Computed values

formula & space group & functional & vibrational free energy at 300 K by SCPH in a potential corrected to r2SCAN [meV per atom] & volume at 300 K by SCPH in a potential corrected to r2SCAN [Å³ per atom] & anharmonicity σ at 300 K by SCPH in a potential corrected to r2SCAN & experiment \\
\hline
monoclinic PrNaP₂S₆ & P2₁/c, #14 & self-consistent phonons (a learned potential corrected by r2SCAN, on DFT's structure as the potential relaxed it when warm) & 0.7 & 23.31 & 0.2 & volume = 22.27 Å³/atom (298 K, diffraction) \\